Calculations on NaCd₂MnBr₈ in #10 with r2SCAN+U+rVV10 yield a ΔH_f of -1.06 eV per atom.

Calculations on AgBiMnCl₆ in #163 with hybrid DFT (HSE06) yield a computed minimum direct band gap of 4.09 eV and a computed band gap with SOC of 3.28 eV.

With DFT (r2SCAN), we obtain for Ir₂Ga in #10 a ΔH_f of -0.25 eV per atom.

Calculations on Cr on Si's site in amorphous SiO2 with hybrid DFT (HSE06) (remark: this method missed its lab check; a learned potential made the glass; HSE06 spreads holes too much in silica) yield a site-to-site standard deviation of the vertical transition level (+2 → +1) relative to the valence band maximum of 0.15 eV, a site-to-site standard deviation of the vertical transition level (+1 → 0) relative to the valence band maximum of 0.09 eV, a site-to-site standard deviation of the vertical transition level (0 → +1) relative to the valence band maximum of 0.08 eV, a site-to-site standard deviation of the vertical transition level (0 → -1) relative to the valence band maximum of 0.20 eV, a site-to-site standard deviation of the vertical transition level (-1 → 0) relative to the valence band maximum of 0.16 eV and a site-to-site standard deviation of the vertical transition level (-2 → -1) relative to the valence band maximum of 0.43 eV.

With r2SCAN+U, we obtain for NbVF6 in P-1 a Nb atomic magnetic moment μ(Nb) of 0.56 Bohr magnetons and a V atomic magnetic moment μ(V) of 2.20 Bohr magnetons.

Calculations on C₄H₄O₄ in #7 with r2SCAN+rVV10 yield a specific heat at constant volume at 298 K of 1.05 J g⁻¹ K⁻¹.

Calculations on CB electrons in lead tetraborate in #31 with r2SCAN+SOC yield a thermoelectric power at 300 K and a carrier density of 1e+18 cm⁻³ of -478 μV/K, a thermoelectric power at 300 K and a carrier density of 1e+19 cm⁻³ of -283 μV/K and a thermoelectric power at 300 K and a carrier density of 1e+20 cm⁻³ of -116 μV/K.

With PBEsol+SOC, we obtain for Pt₂Ge in #139 an a-axis plasma energy of 5.6 eV and a c-axis plasma frequency of 8.2 eV.

Calculations on AcGaS₃ in #12 with r2SCAN+rVV10 yield an average atomic basin volume of gallium from Bader analysis of 12.1 Å³, an average atomic basin volume of actinium from Bader analysis of 24.7 Å³ and an average atomic basin volume of sulfur from Bader analysis of 28.4 Å³.

With r2SCAN+U, we obtain for Zn₂Ta₂VO₈ in #15 a single-crystal elastic constant C11 of 194 GPa, a single-crystal elastic constant C12 of 123 GPa, a single-crystal elastic constant C13 of 82.7 GPa, a single-crystal elastic constant C22 of 283 GPa, a single-crystal elastic constant C23 of 129 GPa and a single-crystal elastic constant C33 of 251 GPa.

With hybrid DFT (HSE06), we obtain for HfZr2CrC4 in C2/m (on the lattice of HfTi2CrC4) a computed electronic band gap of 0.00 eV.

With DFT-PBEsol, we obtain for MgSnSe2 in R-3m a ΔH_f of -0.80 eV per atom.

With DFT (r2SCAN), we obtain for Mn₂NiAuN in #123 a 3d-projected electron count per Mn site in the occupied bands of 5.5, an occupied Mn 3d band centre relative to E_F of -3.42 eV, a 3d-projected electron count per Ni site in the occupied bands of 8.8, an occupied Ni 3d band centre relative to E_F of -1.87 eV, a 5d-projected electron count per Au site in the occupied bands of 9.7 and an occupied Au 5d band centre relative to E_F of -5.22 eV.

With hybrid DFT (HSE06), we obtain for Cd₂ZnTe₃ in #9 a computed minimum direct band gap of 1.76 eV, a computed band gap with SOC of 1.47 eV and a computed min. direct gap (incl. SOC) of 1.47 eV.

Calculations on a vacant O site in gahnite (zinc aluminate) with r2SCAN with HSE06 band edges (remark: further charges may be stable) yield a N_unpaired (q = +2) of 0.00, a N_unpaired (q = +1) of 1 and a N_unpaired (q = 0) of 0.00.

With r2SCAN+rVV10 shifted to the HSE06 gap, we obtain for Rb₂CdBr₃Cl in #71 a long-wavelength limit of the optical refractive index n_∞ of 1.74, an electronic contribution to the dielectric constant of 3.03, a n at 589 nm of 1.78, an optical anisotropy Δn in the long-wavelength limit of 0.031, a 589 nm birefringence of 0.037 and an Abbe's number of 28.

Calculations on Ba₂Zn₃Sn₅ in #72 with DFT (r2SCAN) yield a minimum Zn–Sn interatomic distance of 2.68 Å and a minimum Ba–Sn interatomic distance of 3.59 Å.

With r2SCAN with HSE06 band edges, we obtain for N replacing O in Ba₂LaTaO₆ in #12 (crystallographic position 8j, x/a = 0.04, y/b = 0.27, z/c = 0.31) (remark: further charges may be stable) a no-phonon line energy for electron trapping by the defect in charge state 0 of 3.07 eV, a Franck–Condon shift for electron capture at charge 0 of 1.37 eV, an average phonon energy ⟨ħω⟩ for electron trapping at a defect of charge 0 of 43 meV, a lower-bound estimate of the Huang–Rhys parameter S for electron trapping in charge state 0 of 31.5 and an emission peak energy for radiative electron capture in charge state 0 of 1.70 eV.

Calculations on ZrGe2 in Cmcm with DFT (r2SCAN) yield an average on-site force constant of Zr of 174 N/m and an average on-site force constant of Ge of 128 N/m.

Calculations on the (10-10) surface of MoPd5 in P-62m (4.1 Å film) with DFT (r2SCAN) yield a mean nearest-neighbour distance of 2.726 Å, a film thickness measured between the outermost atomic centers of 2.743 Å and a shortest nearest-neighbor distance of 2.718 Å.

With r2SCAN+rVV10, we obtain for phenacite (beryllium silicate) a V/N of 8.8 Å³ per atom. When Be2SiO4 (R-3) is measured, the volume is 8.82 Å³/atom (diffraction).

Calculations on amorphous Zn50Hf25Mg25 oxide with r2SCAN+rVV10 (remark: a learned potential made the glass) yield an amorphous limit of thermal conductivity (Cahill–Pohl) at 300 K of 0.94 W m⁻¹ K⁻¹, a Cahill–Pohl κ_min(T → ∞) of 1.1 W m⁻¹ K⁻¹, a longitudinal acoustic (LA) sound velocity v_LA of 4.99 km/s and a transverse sound velocity of 2.53 km/s.

With MACE-MPA-0 (machine-learned potential), we obtain for MgCuAs in #129 a V/N of 16.7 Å³ per atom. As measured, MgCuAs (P4/nmm) has a volume of 16.31 Å³/atom (diffraction).

With DFT (r2SCAN), we obtain for MnRh₂Zn₆ in #12 a shear elastic modulus of 49.8 GPa, a Young's modulus E of 133 GPa, a Poisson ratio of 0.33, a crystallographic density D_x of 8.76 g/cm^3, a hydrostatic bulk modulus of 131 GPa and an A_U of 1.9.

With DFT (r2SCAN), we obtain for HgAt in #216 a density of electronic states g(E) within roughly 0.2 eV on either side of the Fermi level of 0.709 states/eV per atom and an average Fermi velocity of 4.319 10⁵ m/s.

With DFT (r2SCAN), we obtain for NdRhIn₂ in #63 a V/N of 22.6 Å³ per atom.

Calculations on WRu₃N₄ in #25 with DFT-PBEsol yield a density of electronic states g(E) within roughly 0.2 eV on either side of the Fermi level of 0.616 states/eV per atom.

With DFT (r2SCAN), we obtain for KSmHP₃O₁₀ in #2 (at T = 600 K) a phononic part of the thermal conductivity for heat flow along the crystallographic a axis of 1.0 W m⁻¹ K⁻¹, a κ_L along b of 0.91 W m⁻¹ K⁻¹ and a lattice thermal conductivity along the c axis of 1.0 W m⁻¹ K⁻¹.

Calculations on Fe₅Al₂(0001) surface in #166 (thickness t = 11.6 Å) with PBEsol+DMFT yield a largest local d moment surviving at long times in the paramagnet of 2.388 Bohr magnetons and a maximum instantaneous local moment of a d shell of 2.614 Bohr magnetons.

With DFT (r2SCAN), we obtain for Mn12Ge4N3 in P4/m an average atomic basin volume of manganese from Bader analysis of 11.6 Å³, an average atomic basin volume of germanium from Bader analysis of 20.3 Å³ and an average atomic basin volume of nitrogen from Bader analysis of 10.3 Å³.

Calculations on Sr₂CaO₃ in #164 with DFT (r2SCAN) yield a m_e* of 0.54 m0.

Calculations on SrNi₃ in #59 with DFT (r2SCAN) yield a computed electronic band gap of 0.00 eV.